According to r²SCAN, orthorhombic LaYAg4 [Cmmm] has an ε_1 at 633 nm of -0.67 and an Im(ε) at 633 nm of 21. At the r2SCAN+rVV10 level, Sr2AuP [R3m] shows a closest Sr–P contact distance of 2.98 Å and a closest Sr–Au contact distance of 3.31 Å. At the r²SCAN level, monoclinic HfPd2Au4 [C2/m] shows a formation energy per atom of -0.45 eV/atom. According to r2SCAN+U, Ba3Mn2Ge4O14 [C2] has an elastic tensor component C44 of 45.8 GPa, an elastic tensor component C55 of 51.5 GPa, an elastic tensor component C66 of 3.6 GPa, an elastic tensor component C15 of 3.1 GPa, an elastic tensor component C25 of -7.8 GPa and an elastic tensor component C35 of 10.9 GPa. According to r2SCAN+rVV10, monoclinic NiCrSe4 [P2/m] has a formation energy per atom of -0.48 eV/atom. According to HSE06, monoclinic Ga2Al4PNAs4 [Cm] (applied [001]–[010] shear of +4.5%) (remark: without LO-TO splitting) has an ω_max(Γ) of 622 cm^-1. According to r²SCAN, monoclinic EuSc3(BO3)4 [C2/c] (remark: elastically unstable) has an elastic tensor component C11 of 168 GPa, an elastic tensor component C12 of 135 GPa, an elastic tensor component C13 of 117 GPa, an elastic tensor component C22 of 326 GPa, an elastic tensor component C23 of 98.6 GPa and an elastic tensor component C33 of 230 GPa. According to r²SCAN, tetragonal Sc2Cu2In [P4/mbm] has a formation energy per atom of -0.42 eV/atom. According to HSE06, tetragonal Sr2CuInO3S [P4/nmm] has a calculated VBM–CBM gap of 2.01 eV. Measurements on it find a band gap of 2.29 eV (powder, diffuse reflectance). According to HSE06, tetragonal MgInAlS4 [I-4] has a calculated min. direct gap of 3.71 eV and a calculated energy gap including spin-orbit interaction of 3.57 eV. According to PET-OMat-S (machine-learned potential), monoclinic Mg2Co2Ga3 [C2/m] has a formation energy per atom of -0.22 eV/atom. At the r²SCAN level, cubic TiNi2 [Fd-3m] (uniaxially strained by +1.6% along [001], zero transverse strain) shows a lowest zone-centre optic mode frequency (negative when imaginary) of -30.19 cm^-1. According to r2SCAN+SOC, orthorhombic TiMnB3 [Cmcm] has a Ti orbital magnetic moment (spin quantization axis along c) of -0.003 μB and a μ_orb of Ti (spins ∥ a) of -0.004 μB. At the r²SCAN level, Al2CTe [P41212] shows a volume per atom of 19.1 Å3/atom. At the r2SCAN shifted to the HSE06 gap level, orthorhombic KSr2PuO5 [Immm] shows a refractive index n_a at 589 nm of 1.87, a refractive index along the b axis at 589 nm of 1.87 and a refractive index at 589 nm for light polarized along c of 1.97. At the r²SCAN level, low-cristobalite GaPO4 shows a zz component of the Ga electric-field-gradient tensor in its principal axis system of -1.60 ×10²¹ V/m², an EFG asymmetry parameter η at the Ga site of 0.45, a Ga NQCC (absolute value) of 6.63 MHz, a highest Ga NQR frequency of 3.42 MHz, a zz component of the P electric-field-gradient tensor in its principal axis system of 0.53 ×10²¹ V/m² and an EFG asymmetry parameter η at the P site of 0.89. According to PET-OMat-S (machine-learned potential), tetragonal CdPd5As [P4/mmm] has a lowest zone-centre optic mode frequency (negative when imaginary) of 80.50 cm^-1. At the r²SCAN level, hexagonal Zn2GaAl3 [P6_3/mmc] (remark: metallic, and in good metals electrons carry most of the heat) shows a B/G ratio of 2.53, a longitudinal elastic wave velocity (v_l) of 5.10 km s⁻¹, a sound velocity v_T (shear mode) of 2.59 km s⁻¹, an average sound speed v_avg of 2.91 km s⁻¹, a Debye temperature θ_D of 346 K and a κ_ph,min of 0.92 W m⁻¹ K⁻¹. At the r2SCAN+rVV10 level, monoclinic KAcSnSe3 [P2_1/m] shows a zz component of the Sn electric-field-gradient tensor in its principal axis system of -11.4 ×10²¹ V/m² and an EFG asymmetry parameter η at the Sn site of 0.06. According to r2SCAN+rVV10, triclinic C18H4CuF10N2O4 [P-1] has a volume per atom of 11.3 Å3/atom. According to r²SCAN, hexagonal Zr2Ni3Si [P6_3/mmc] has a plasma energy of 2.61 eV, an RMS Fermi velocity of 2.13 ×10⁵ m/s, a ρλ of 17.6 ×10⁻¹⁶ Ω m², a smallest intraband plasma frequency of 2.45 eV, a max. plasma freq. of 2.69 eV and a figure of merit ρλ along the optimal transport axis of 15.5 ×10⁻¹⁶ Ω m². At the r2SCAN+rVV10 shifted to the HSE06 gap level, Tl3LaPu2Te6 [C2/m] shows a calculated absorption onset relative to the band gap of 0.28 eV, a direct optical absorption onset E_onset at 10 μm⁻¹ of 2.70 eV, a direct absorption coefficient at 589 nm of 4.3 per μm and a limiting efficiency of a 0.5-micrometre-thick solar cell based on the direct absorption spectrum of 24.2 %. According to r2SCAN+SOC, P substituting for C (site 1 of 4) in Ge7Si5C4 [P1] (1 in 8) has a DOS within ~0.4 eV of E_F of 0.148 states/eV per atom. At the r2SCAN+rVV10 level, monoclinic Zn2TcBr8 [C2/m] shows a net magnetic moment μ of 0.00 μB/atom. At the r²SCAN level, Tl2MnTi2S6 [C2/m] shows a m_e* of 1.20 m0. At the r2SCAN+U and HSE06 level, monoclinic LuWO4 [P2/c] shows a static relative permittivity of 17.9. According to r²SCAN, orthorhombic Cu8As2P [Immm] has a closest Cu–P contact distance of 2.41 Å, a nearest-neighbour spacing d(Cu–Cu) of 2.51 Å and a closest Cu–As contact distance of 2.56 Å. According to r2SCAN with HSE06 band edges, N replacing O in tetragonal HfGeO4 [I4_1/a] (under the most favorable growth conditions for the defect) (remark: further charges may be stable) has a defect formation energy at the valence band maximum (q = +3) of -0.98 eV, a defect formation energy at the valence band maximum (q = +1) of 1.50 eV, a defect formation energy at the valence band maximum (q = 0) of 2.98 eV and a defect formation energy at the valence band maximum (q = -1) of 5.34 eV. According to r²SCAN, B2 TiRu [Pm-3m] has a lattice parameter a of 3.070 Å, a density of 8.549 g/cm^3, a mean nearest-neighbour (NN) spacing of 2.659 Å, a shortest Ru–neighbor distance in the first coordination shell of 2.659 Å and a longest center-to-vertex distance in the Ru coordination polyhedron of 2.659 Å. Experimentally, TiRu (Pm-3m) has a = 3.06 Å. At the HSE06 level, F replacing O next to Ga replacing In in bixbyite In2O3 [Ia-3] shows an association energy (positive = bound) for Fermi level at the host's own trapped hole's level of 0.05 eV, an association energy (positive = bound) for E_F = E_v + E_g/2 of 0.17 eV, an association energy (positive = bound) for n-type limit, E_F = E_c of 0.17 eV and an association energy (positive = bound) for neutral defects of 0.17 eV. According to r²SCAN, tetragonal ScMnCu4Al2 [P4/mmm] has a plasma energy of 4.78 eV, an RMS Fermi velocity of 6.23 ×10⁵ m/s, a ρλ of 14.3 ×10⁻¹⁶ Ω m², a smallest intraband plasma frequency of 4.29 eV, a max. plasma freq. of 5.01 eV and a figure of merit ρλ along the optimal transport axis of 13.4 ×10⁻¹⁶ Ω m². According to r²SCAN, hexagonal ScRhGe [P-62m] has an Im ε_inter at ħω = 0.5 eV of 23, an Im ε_inter at ħω = 0.75 eV of 17, an Im ε_inter at ħω = 1 eV of 29, an Im ε_inter at ħω = 1.25 eV of 29, an Im ε_inter at ħω = 1.5 eV of 19 and an Im ε_inter at ħω = 2 eV of 12.